Simulation summary

Crystal  Symmetry  Case  Theory  Remark  Result  experimental value
ZrTi<sub>2</sub>Ni<sub>2</sub>Pd<sub>2</sub>As<sub>4</sub>  Pm  -  r2SCAN meta-GGA  -  intraband plasma frequency 1.03 eV; rms Fermi velocity ⟨v_F²⟩^(1/2) 2.03 ×10⁵ m/s; electrical resistivity times electron MFP 100 ×10⁻¹⁶ Ω m²; lowest plasma frequency ω<sub>p</sub> 0.88 eV; ħω_p (max) 1.11 eV; figure of merit ρλ along the optimal transport axis 84.8 ×10⁻¹⁶ Ω m²  -
Fe<sub>2</sub>MnGa  P4/mmm  -  r2SCAN meta-GGA  -  enthalpy of formation -0.11 eV per atom  -
film of orthorhombic InPO<sub>4</sub>(011) on rhombohedral Ga<sub>2</sub>O<sub>3</sub>(01-12)  -  -  r²SCAN+rVV10  -  interface separation energy 1.26 J m-2; shortest film–substrate distance 1.93 Å; interface dipole potential 0.91 eV  -
YAg<sub>6</sub>Si<sub>2</sub>  P4/mmm  -  r2SCAN meta-GGA  -  unscreened free-carrier plasma energy ħω_p 5.21 eV; smallest principal Drude plasma energy ħω_p 4.98 eV; lowest plasmon frequency 10.81 eV; LSPR quality factor −ε′/ε″ (λ = 633 nm) 0.76; solar absorptance of an opaque sample 34 %; daylight transmittance of a 10 nm film 38 %  -
CrRh<sub>2</sub>Se<sub>4</sub>  C2/m  -  r2SCAN meta-GGA  -  elastic modulus c<sub>44</sub> 51.8 GPa; elastic modulus c<sub>55</sub> 42.6 GPa; elastic modulus c<sub>66</sub> 37.9 GPa; elastic modulus c<sub>15</sub> -21.5 GPa; elastic modulus c<sub>25</sub> 1.3 GPa; elastic modulus c<sub>35</sub> -5.2 GPa  -
film of bcc Ta(110) on β-Mg<sub>2</sub>V<sub>2</sub>O<sub>7</sub>(001)  -  -  r²SCAN+rVV10  -  shortest film–substrate distance 2.04 Å; interface dipole potential 0.699 eV  -
PdS<sub>2</sub>Br<sub>6</sub>  P-1  pressurized to 8 GPa  r²SCAN+rVV10  -  ΔV/V<sub>0</sub> -20.82 %  -
NiAs-type MgS  P63/mmc  -  DFT-LDA  doubtful: it includes the strain energy of another functional's geometry  enthalpy of formation -1.57 eV per atom  MgS (Fm-3m): formation enthalpy = -346 kJ/mol, or -1.79 eV/atom (298.15 K)
Pbcn W2C(111) on Immm RbO(011)  -  -  r²SCAN+rVV10  -  shortest film–substrate distance 1.77 Å; interface dipole potential 2.52 eV  -
Sc(IO3)3  R-3  -  r²SCAN+rVV10  -  I quadrupolar coupling constant C<sub>Q</sub> (absolute value) 971 MHz; highest ν<sub>NQR</sub>(I) 290 MHz  -
a-Si<sub>25.1</sub>Zr<sub>5.4</sub>B<sub>3.4</sub>O<sub>66.1</sub>  -  -  r²SCAN+rVV10  a learned potential made the glass  density ρ 2.658 g/cm³; elastic modulus 57.138 GPa; mean number of nearest neighbours around a cation 4.089; average bond length d<sub>avg</sub> 1.685 Å; per-atom formation energy -3.003 eV per atom  -
Pt2SmSi2  P4/nmm  -  r2SCAN meta-GGA  -  average QTAIM atomic volume of Sm 17.4 Å³; average QTAIM atomic volume of Pt 23.3 Å³; average QTAIM atomic volume of Si 11.7 Å³  -
Li<sub>2</sub>S  P6<sub>3</sub>/mmc  -  r2SCAN meta-GGA  -  V/N 15.8 A^3/atom  Li2S (Fm-3m): volume = 15.62 Å³/atom (diffraction)
Sr2Si2Se5  P21/c  Se vacancy, site 4e at 0.09 0.08 0.94  DD-RSH-CAM  further charges may be stable  (+2/0) thermodynamic transition level above the valence band edge 1.03 eV; (+2/0) thermodynamic transition level below the conduction band edge 2.23 eV; (0/−2) thermodynamic transition level above the valence band edge 2.71 eV; (0/−2) thermodynamic transition level below the conduction band edge 0.55 eV  -
A15 Nb<sub>3</sub>Ir  -  -  optB86b-vdW  -  enthalpy of formation -0.42 eV per atom  -
Ba<sub>3</sub>MoN<sub>4</sub>  Pbca  -  r2SCAN meta-GGA  -  density ρ 5.44 g/cm³; formation energy ΔE<sub>cp</sub> relative to the most competing phases -62 meV atom⁻¹; atomization energy per atom 4.95 eV per atom  -
NaEuCr<sub>2</sub>O<sub>8</sub>  I-4m2  -  r2SCAN meta-GGA  -  E_above_hull 0.0 meV atom⁻¹; atomization energy per atom 4.99 eV per atom; density ρ 4.13 g/cm³  -
KNiAsO<sub>4</sub>  R-3  -  r²SCAN+U  -  rms vibrational amplitude of potassium in the c direction at 298 K 0.100 Å; root-mean-square displacement of potassium perpendicular to the c axis at 298 K 0.129 Å; rms vibrational amplitude of nickel in the c direction at 298 K 0.084 Å; root-mean-square displacement of nickel perpendicular to the c axis at 298 K 0.071 Å; rms vibrational amplitude of arsenic in the c direction at 298 K 0.070 Å; root-mean-square displacement of arsenic perpendicular to the c axis at 298 K 0.071 Å  -
ZrNi2Ag3  P6/mmm  -  HSE06 hybrid DFT  -  DOS within ~0.2 eV of E<sub>F</sub> 0.453 states/eV per atom  -
Cs2KAcCl6  P21/c  -  r²SCAN+rVV10  -  K quadrupolar coupling constant C<sub>Q</sub> (absolute value) 0.637 MHz; highest ν<sub>NQR</sub>(K) 0.327 MHz; principal EFG component V<sub>zz</sub> at the Ac site 2.03 ×10²¹ V/m²; EFG asymmetry (Ac) 0.79  -
Zr<sub>3</sub>SiO<sub>8</sub>  I-42m  using the Zr<sub>3</sub>GeO<sub>8</sub> cell parameters  HSE06 hybrid DFT  -  calculated smallest direct gap 5.729 eV  -
Ti<sub>3</sub>W<sub>2</sub>B<sub>4</sub>C<sub>4</sub>  R-3m  -  DFT (PBEsol)  -  enthalpy of formation -0.50 eV per atom  -
Ag<sub>2</sub>BiS<sub>3</sub>  P-1  -  r2SCAN meta-GGA  -  average QTAIM atomic volume of Ag 18.4 Å³; average QTAIM atomic volume of Bi 21.8 Å³; average QTAIM atomic volume of S 23.0 Å³  -
Nb<sub>8</sub>Ni  I4/mmm  -  r2SCAN meta-GGA  metallic, and in good metals electrons carry most of the heat  B/G 4.12; longitudinal sound velocity v<sub>L</sub> 5.27 km/s; transverse sound velocity 2.26 km/s; Debye sound velocity v<sub>D</sub> 2.55 km/s; Debye temperature θ<sub>D</sub> 294 K; minimum lattice thermal conductivity 0.82 W/m-K  -
GaSnS<sub>2</sub>  I4/mcm  -  r2SCAN meta-GGA  metallic, and in good metals electrons carry most of the heat  B/G 3.15; longitudinal sound velocity v<sub>L</sub> 3.70 km/s; transverse sound velocity 1.75 km/s; Debye sound velocity v<sub>D</sub> 1.97 km/s; Debye temperature θ<sub>D</sub> 203 K; minimum lattice thermal conductivity 0.48 W/m-K  -
GaAlSb2  P-4m2  -  a thermal average over PBEsol's bands (fitted to HSE06's, with spin-orbit coupling)  -  m*<sub>cond</sub> (electrons, HSE06 bands) 0.150 m_e  -
Mg<sub>4</sub>GeSe<sub>2</sub>S<sub>3</sub>  Cm  -  r2SCAN meta-GGA  -  ε<sub>∞</sub> (isotropic average) 9.413; zero-frequency electronic refractive index (directional average) 3.068  -
RbCrSe<sub>2</sub>  R3m  (11-20) face, 5.7 Å thick film  HSE06 hybrid DFT  doubtful: the cell's symmetry or starting geometry may have kept it from a lower structure  E<sub>vac</sub> − E<sub>CBM</sub> 2.96 eV  -
CrB-type ThCo  -  -  PBEsol + spin-orbit coupling  -  SC gap 0.035 meV; London magnetic penetration depth 47 nm; SC coherence length (ξ) 2200 nm; phonon-enhanced Sommerfeld coefficient 4.6 mJ/(K² mol of formula units); electronic density of states N(E<sub>F</sub>) for both spin directions 0.69 per eV per atom; plasma frequency 5.0 eV  -
VO(HPO<sub>4</sub>)·4H<sub>2</sub>O  P-1  -  HSE06 hybrid DFT  -  calculated bandgap 4.05 eV  -
film of α2-Ti<sub>3</sub>Al(10-10) on cubic SnTe(100)  -  -  r²SCAN+rVV10  -  shortest film–substrate distance 2.66 Å; interface dipole potential -0.47 eV  -
P<sub>2</sub>O<sub>3</sub>  P2<sub>1</sub>  -  r²SCAN+rVV10  -  P–O nearest-neighbor distance 1.62 Å  -